Simulation summary

Task: estimate the DFT-r2SCAN result for ThCr2Si2-type BaNi2As2.
Answer: unscreened Drude plasma energy 4.56 eV, smallest principal value of unscreened ħω_p 2.79 eV, energy of the lowest plasmon mode 12.85 eV, solar absorptivity of the opaque material 48 %, T_lum (film thickness 10 nm) 48 % and spectral width of the indefinite-permittivity range 0.00 eV
Measurements on it find a plasma energy of 4.67 eV (single crystal, in the basal plane, 300 K, reflectance).

Q: What does DFT-PBEsol give for Au2 Nb3 (#139) (biaxial ε_∥ = -2.4%, (001) plane) (remark: without LO-TO splitting)?
A: The ω_max(Γ) is 252 1/cm.